DFT results

InLiSe2 (space group P-4m2, tetragonal)
functional: DFT (PBEsol)
remark: doubtful
average ε∞: 6.287
directionally averaged long-wavelength refractive index: 2.507
expt.: InLiSe2 (Pna21): refractive index 2.3486 (single crystal, at 1000 nm, greatest principal value, as-grown crystal, n_Z)

PbZnSe2 (space group P-4m2)
functional: PET-MAD-S 1.6 (machine-learned potential)
wavenumber of the lowest-lying optical phonon at the Brillouin zone centre (negative if imaginary): 35.98 1/cm

ScCrIr2B2 (space group Cmmm)
functional: r2SCAN meta-GGA
magnetic moment per atom: 0.0 μB per atom

carobbiite (FK), under biaxial strain of +1% in the (001) plane
functional: DFT (PBEsol)
wavenumber of the lowest-lying optical phonon at the Brillouin zone centre (negative if imaginary): 167.1 1/cm

LiNbIrIn (space group F-43m)
functional: r2SCAN meta-GGA
ΔHf: -0.5 eV atom⁻¹

ordered Cd0.5Zn0.5S (space group P-4m2, tetragonal), under biaxial strain of -2.4% in the (001) plane
functional: PBE+D3(BJ)
wavenumber of the lowest-lying optical phonon at the Brillouin zone centre (negative if imaginary): 60.86 1/cm

CNZr2 (space group R-3m, rhombohedral)
functional: linear response in PBEsol
λep: 0.45

CrPRu (space group P-62m, hexagonal)
functional: DFT (PBE)
ΔHf: -0.5 eV atom⁻¹

PaS4Tl3 (space group I-43m, cubic)
functional: r²SCAN+rVV10
volume per atom: 28 Å3/atom

CdPb4Te5 (space group I4/m, tetragonal)
functional: HSE06 hybrid DFT
calculated bandgap energy: 0.4 eV

GeMn4S2 (space group I4/mmm, tetragonal)
functional: r2SCAN meta-GGA
site magnetic moment (max.): 3.92 μ_B
magnetization: 0.00 T
FM stabilisation energy against the most favourable competing order: -375 meV per magnetic atom

BeCdSSe (space group P3m1)
functional: optB86b-vdW
ΘD (elastic): 275.3 K

PX-phase O3PbTi
functional: DFT (PBEsol)
length of lattice vector a: 12.38 Å
cell length c: 3.771 Å
theoretical density: 6.961 g cm⁻³
mean nearest-neighbor separation: 1.913 Å
expt.: a = 12.385, c = 3.82 Å (293 K, synchrotron powder diffraction); O3PbTi (macedonite, tetragonal, P4mm): density 7.82 g/cm³ (natural mineral)

As2Ge3Pt4Se3 (space group R3, rhombohedral)
functional: r2SCAN meta-GGA
high-frequency dielectric constant ε∞: 20.79
lowest optic-mode frequency ω_opt,min: 103 1/cm
highest Γ-point phonon frequency including LO–TO splitting: 275 1/cm
average Born effective charge of Pt: -2.92 e
greatest of the three principal refractive indices: 4.56

BaO6SrTi2 (space group P4/mmm, tetragonal), uniaxially strained by -0.75% along [001]
functional: DFT (PBE)
energy relative to the unstrained structure: 0.618 meV/atom
applied uniaxial stress (σ > 0 for tension): -1.911 GPa

1T-S2Ti
functional: r²SCAN+D4
magnetic moment per atom: 0.0 μB per atom

LaLuAl2O6 (space group Pmn21)
functional: r2SCAN meta-GGA
theoretical density: 7.34 g cm⁻³
cohesive energy: 6.82 eV atom⁻¹

Pt (space group P6_3/mmc, hexagonal)
functional: EAM (force field)
volume per atom: 15 Å3/atom
expt.: Pt (Fm-3m): volume 15.08 Å³/atom (diffraction)

tetragonal F6KSb (space group P4_2/mcm, tetragonal)
functional: r2SCAN meta-GGA
volume per atom: 17 Å3/atom

full-Heusler Co2MnSb
functional: r2SCAN meta-GGA
theoretical density: 9.18 g cm⁻³
energy relative to the most stable decomposition products: -22 meV/atom
cohesive energy: 3.97 eV atom⁻¹

AgCl6Nb (space group C2, monoclinic)
functional: r²SCAN+rVV10
theoretical density: 3.31 g cm⁻³
energy relative to the most stable decomposition products: 32 meV/atom
cohesive energy: 3.55 eV atom⁻¹

I4Tl2Zn (space group P2_1/m, monoclinic)
functional: r²SCAN+rVV10
volume per atom: 39 Å3/atom
expt.: I4Tl2Zn (P21): volume 38.66 Å³/atom (diffraction)

HgO2Sr (space group R-3m, rhombohedral), temperature: 300, bands: hse06, carriers: holes, doping: 19
functional: strained cells' stresses (r²SCAN)
P-wave modulus M as provided to AMSET: 82 GPa

tetragonal FLaO (space group P4/nmm, tetragonal)
functional: PET-OMAD-S+D3(BJ) (machine-learned potential)
ΘD (elastic): 443.9 K